Experiments find that Nb4N5 (I4/m, 18 atoms per cell, powder) has a unit cell volume of 200 Å³.
Experiment gives GdB6 (CaB6 type, Pm-3m, 7 atoms per cell, single crystal, X-ray diffraction) a unit cell volume of 69 Å³.
Experiment gives Ge3N4 (α, P31c, 28 atoms per cell) a unit cell volume of 345 Å³.
Experiments find that UAsTe (UGeTe type, I4/mmm, 12 atoms per cell) has a unit cell volume of 297 Å³.